| Crystal | Symmetry | Case | Method | Result | measured |
|---|---|---|---|---|---|
| CuAu-ordered GaP₀.₅As₀.₅ | P4̄m2 | - | PET-OMAD-S (machine-learned potential) | lowest optical phonon at the zone centre (negative if imaginary) 83.08 cm⁻¹; mean linear thermal expansion coefficient at 300 K 4.635 10⁻⁶/K; thermal expansion coefficient across the c axis at 300 K 8.408 10⁻⁶/K; thermal expansion coefficient along the c axis at 300 K -2.911 10⁻⁶/K; mean Grüneisen parameter at 300 K 0.562; heat capacity at constant pressure at 300 K 45.46 J/(mol K) | GaP0.5As0.5 (alloy, F-43m): linear thermal expansion coefficient 5.91 10⁻⁶/K (lattice constant measurements) |
| SrPd₅ | P6/mmm | - | PBEsol | lowest optical phonon at the zone centre (negative if imaginary) 64.34 cm⁻¹; mean linear thermal expansion coefficient at 300 K 10.89 10⁻⁶/K; mean Grüneisen parameter at 300 K 1.855; heat capacity at constant pressure at 300 K 150.12 J/(mol K); entropy at 298.15 K 236.88 J/(mol K) | - |
| Li₂AgAl | F4̄3m | - | PET-OMAD-S (machine-learned potential) | lowest optical phonon at the zone centre (negative if imaginary) 180.1 cm⁻¹; mean linear thermal expansion coefficient at 300 K 22.26 10⁻⁶/K; mean Grüneisen parameter at 300 K 1.454; heat capacity at constant pressure at 300 K 90.44 J/(mol K); entropy at 298.15 K 108.60 J/(mol K) | - |
| wurtzite BP | - | - | PBEsol | lowest optical phonon at the zone centre (negative if imaginary) 209.6 cm⁻¹; mean linear thermal expansion coefficient at 300 K 2.791 10⁻⁶/K; thermal expansion coefficient across the c axis at 300 K 2.715 10⁻⁶/K; thermal expansion coefficient along the c axis at 300 K 2.944 10⁻⁶/K; mean Grüneisen parameter at 300 K 0.674; heat capacity at constant pressure at 300 K 29.40 J/(mol K) | BP (cubic, F-43m): heat capacity 29.6 J/(mol K); BP (zinc blende, F-43m): linear thermal expansion coefficient 3.2 10⁻⁶/K (300 K, single-crystal XRD plus neutron powder diffraction); BP (zincblende, F-43m): linear thermal expansion coefficient 3.65 10⁻⁶/K |
| L12 Ag₃In | - | pressure: 2.5 GPa | PET-OMAD-S (machine-learned potential) | lowest optical phonon at the zone centre (negative if imaginary) 97.36 cm⁻¹; mean linear thermal expansion coefficient at 300 K 22.16 10⁻⁶/K; mean Grüneisen parameter at 300 K 2.913; heat capacity at constant pressure at 300 K 103.08 J/(mol K); entropy at 298.15 K 175.24 J/(mol K) | Ag3In (alloy, P63/mmc) at ambient pressure: linear thermal expansion coefficient 18.63 10⁻⁶/K (343 to 523 K, thermomechanical analysis) |
| NbP | I4₁md | pressure: 12 GPa | PET-OMAD-S (machine-learned potential) | lowest optical phonon at the zone centre (negative if imaginary) 185.8 cm⁻¹; mean linear thermal expansion coefficient at 300 K 5.741 10⁻⁶/K; mean Grüneisen parameter at 300 K 1.657; heat capacity at constant pressure at 300 K 42.30 J/(mol K); entropy at 298.15 K 41.14 J/(mol K) | - |
| θ-Al₂Cu | - | pressure: 6 GPa | PET-OMAD-S (machine-learned potential) | lowest optical phonon at the zone centre (negative if imaginary) 145.0 cm⁻¹; mean linear thermal expansion coefficient at 300 K 12.92 10⁻⁶/K; thermal expansion coefficient across the c axis at 300 K 12.19 10⁻⁶/K; thermal expansion coefficient along the c axis at 300 K 14.38 10⁻⁶/K; mean Grüneisen parameter at 300 K 1.835; heat capacity at constant pressure at 300 K 69.24 J/(mol K) | Al2Cu (I4/mcm) at ambient pressure: linear thermal expansion coefficient 16.1 10⁻⁶/K, heat capacity 73.56 J/(mol K) (290 to 373 K, mean over 17-100 C) |
| Ge₂C | I4₁/amd | - | PBEsol | lowest optical phonon at the zone centre (negative if imaginary) 44.67 cm⁻¹; mean linear thermal expansion coefficient at 300 K 4.062 10⁻⁶/K; mean Grüneisen parameter at 300 K 0.652; heat capacity at constant pressure at 300 K 60.57 J/(mol K); entropy at 298.15 K 69.57 J/(mol K) | - |
| IrO₂ | P4₂/mnm | pressure: 3 GPa | PBEsol | lowest optical phonon at the zone centre (negative if imaginary) 165.3 cm⁻¹; mean linear thermal expansion coefficient at 300 K 2.404 10⁻⁶/K; mean Grüneisen parameter at 300 K 0.807; heat capacity at constant pressure at 300 K 52.20 J/(mol K); entropy at 298.15 K 49.11 J/(mol K) | IrO2 (P42/mnm) at ambient pressure: linear thermal expansion coefficient 3.8 10⁻⁶/K (in the basal plane, 300 K), heat capacity 57.3 J/(mol K) (298 K); IrO2 (tetragonal, P42/mnm) at ambient pressure: standard entropy 51 J/(mol K) (298 K) |
| In2AlSb3 | Imm2 | - | PET-OMAD-S (machine-learned potential) | lowest optical phonon at the zone centre (negative if imaginary) 44.65 cm⁻¹; mean linear thermal expansion coefficient at 300 K 6.206 10⁻⁶/K; mean Grüneisen parameter at 300 K 0.693; heat capacity at constant pressure at 300 K 143.04 J/(mol K); entropy at 298.15 K 243.78 J/(mol K) | - |
| TlYTe2 | R-3m | - | PBEsol | lowest optical phonon at the zone centre (negative if imaginary) 48.08 cm⁻¹; mean linear thermal expansion coefficient at 300 K 17.95 10⁻⁶/K; thermal expansion coefficient across the c axis at 300 K 15.04 10⁻⁶/K; thermal expansion coefficient along the c axis at 300 K 23.77 10⁻⁶/K; mean Grüneisen parameter at 300 K 1.579; heat capacity at constant pressure at 300 K 100.44 J/(mol K) | - |
| NaTl-type LiZn | Fd-3m | - | PBEsol | lowest optical phonon at the zone centre (negative if imaginary) 149.4 cm⁻¹; mean linear thermal expansion coefficient at 300 K 27.28 10⁻⁶/K; mean Grüneisen parameter at 300 K 1.481; heat capacity at constant pressure at 300 K 46.40 J/(mol K); entropy at 298.15 K 57.90 J/(mol K) | - |
| geikielite (MgTiO3) | R-3 | at 7.5 GPa | PET-OMAD-S (machine-learned potential) | lowest optical phonon at the zone centre (negative if imaginary) 224.0 cm⁻¹; mean linear thermal expansion coefficient at 300 K 7.271 10⁻⁶/K; mean Grüneisen parameter at 300 K 1.417; heat capacity at constant pressure at 300 K 90.55 J/(mol K); entropy at 298.15 K 71.25 J/(mol K) | MgTiO3 (R-3) at ambient pressure: linear thermal expansion coefficient 9.2 10⁻⁶/K (313 to 673 K, commercial dielectric ceramic grade), heat capacity 91.19 J/(mol K) (298 K); MgTiO3 (geikielite, rhombohedral, R-3) at ambient pressure: standard entropy 17.82 cal/(mol K) (298 K) |
| RuNiAl₂ | Fm3̄m | - | PET-OMAD-S (machine-learned potential) | lowest optical phonon at the zone centre (negative if imaginary) 214.8 cm⁻¹; mean linear thermal expansion coefficient at 300 K 9.622 10⁻⁶/K; mean Grüneisen parameter at 300 K 1.800; heat capacity at constant pressure at 300 K 89.28 J/(mol K); entropy at 298.15 K 95.08 J/(mol K) | - |
| L12 NbRh₃ | - | - | PBEsol | lowest optical phonon at the zone centre (negative if imaginary) 156.7 cm⁻¹; mean linear thermal expansion coefficient at 300 K 7.332 10⁻⁶/K; mean Grüneisen parameter at 300 K 2.243; heat capacity at constant pressure at 300 K 96.72 J/(mol K); entropy at 298.15 K 121.84 J/(mol K) | - |
| ordered Ga₀.₂₅Al₀.₇₅As | P4̄3m | - | PBEsol | lowest optical phonon at the zone centre (negative if imaginary) 79.13 cm⁻¹; mean linear thermal expansion coefficient at 300 K 4.390 10⁻⁶/K; mean Grüneisen parameter at 300 K 0.581; heat capacity at constant pressure at 300 K 44.84 J/(mol K); entropy at 298.15 K 58.10 J/(mol K) | - |
| C15 ZrW₂ | - | - | PET-OMAD-S (machine-learned potential) | lowest optical phonon at the zone centre (negative if imaginary) 140.2 cm⁻¹; mean linear thermal expansion coefficient at 300 K 4.144 10⁻⁶/K; mean Grüneisen parameter at 300 K 1.194; heat capacity at constant pressure at 300 K 71.67 J/(mol K); entropy at 298.15 K 102.48 J/(mol K) | - |
| L21 TiCu₂Al | - | pressure: 8 GPa | PBEsol | lowest optical phonon at the zone centre (negative if imaginary) 161.3 cm⁻¹; mean linear thermal expansion coefficient at 300 K 9.014 10⁻⁶/K; mean Grüneisen parameter at 300 K 1.636; heat capacity at constant pressure at 300 K 92.72 J/(mol K); entropy at 298.15 K 113.76 J/(mol K) | - |
| InAl₂P₂Sb | P3m1 | - | PBEsol | lowest optical phonon at the zone centre (negative if imaginary) 39.13 cm⁻¹; mean linear thermal expansion coefficient at 300 K 1.815 10⁻⁶/K; mean Grüneisen parameter at 300 K 0.222; heat capacity at constant pressure at 300 K 134.40 J/(mol K); entropy at 298.15 K 179.64 J/(mol K) | - |
| TaMo₃ | Cmmm | - | PET-OMAD-S (machine-learned potential) | lowest optical phonon at the zone centre (negative if imaginary) 96.38 cm⁻¹; mean linear thermal expansion coefficient at 300 K 5.338 10⁻⁶/K; mean Grüneisen parameter at 300 K 1.561; heat capacity at constant pressure at 300 K 94.40 J/(mol K); entropy at 298.15 K 123.00 J/(mol K) | - |
| NaSbTe₂ | R3̄m | - | PET-OMAD-S (machine-learned potential) | lowest optical phonon at the zone centre (negative if imaginary) 69.97 cm⁻¹; mean linear thermal expansion coefficient at 300 K 27.59 10⁻⁶/K; mean Grüneisen parameter at 300 K 1.891; heat capacity at constant pressure at 300 K 102.56 J/(mol K); entropy at 298.15 K 192.60 J/(mol K) | - |
| ordered Ge₀.₅Si₀.₅O₂ | I4̄ | - | PBEsol | lowest optical phonon at the zone centre (negative if imaginary) 146.0 cm⁻¹; mean linear thermal expansion coefficient at 300 K 5.935 10⁻⁶/K; mean Grüneisen parameter at 300 K 0.253; heat capacity at constant pressure at 300 K 49.20 J/(mol K); entropy at 298.15 K 51.51 J/(mol K) | - |
| antifluorite Na₂Te | - | - | PET-OMAD-S (machine-learned potential) | lowest optical phonon at the zone centre (negative if imaginary) 133.5 cm⁻¹; mean linear thermal expansion coefficient at 300 K 35.31 10⁻⁶/K; mean Grüneisen parameter at 300 K 1.583; heat capacity at constant pressure at 300 K 76.38 J/(mol K); entropy at 298.15 K 127.86 J/(mol K) | heat capacity 77.3 J/(mol K) (C1 type, 298.15 K) |
| Li₂AuIn | F4̄3m | - | PET-OMAD-S (machine-learned potential) | lowest optical phonon at the zone centre (negative if imaginary) 118.3 cm⁻¹; mean linear thermal expansion coefficient at 300 K 20.75 10⁻⁶/K; mean Grüneisen parameter at 300 K 1.670; heat capacity at constant pressure at 300 K 93.76 J/(mol K); entropy at 298.15 K 137.00 J/(mol K) | - |
| C15 SrPd₂ | - | - | PET-OMAD-S (machine-learned potential) | lowest optical phonon at the zone centre (negative if imaginary) 81.59 cm⁻¹; mean linear thermal expansion coefficient at 300 K 12.01 10⁻⁶/K; mean Grüneisen parameter at 300 K 1.585; heat capacity at constant pressure at 300 K 73.92 J/(mol K); entropy at 298.15 K 123.18 J/(mol K) | - |
| In₃P₂As | I4̄m2 | - | PBEsol | lowest optical phonon at the zone centre (negative if imaginary) 51.39 cm⁻¹; mean linear thermal expansion coefficient at 300 K 4.739 10⁻⁶/K; mean Grüneisen parameter at 300 K 0.614; heat capacity at constant pressure at 300 K 138.54 J/(mol K); entropy at 298.15 K 207.54 J/(mol K) | - |
| Ga4SbAs3 | P-43m | - | PBEsol | lowest optical phonon at the zone centre (negative if imaginary) 64.03 cm⁻¹; mean linear thermal expansion coefficient at 300 K 6.418 10⁻⁶/K; mean Grüneisen parameter at 300 K 0.759; heat capacity at constant pressure at 300 K 188.32 J/(mol K); entropy at 298.15 K 277.28 J/(mol K) | - |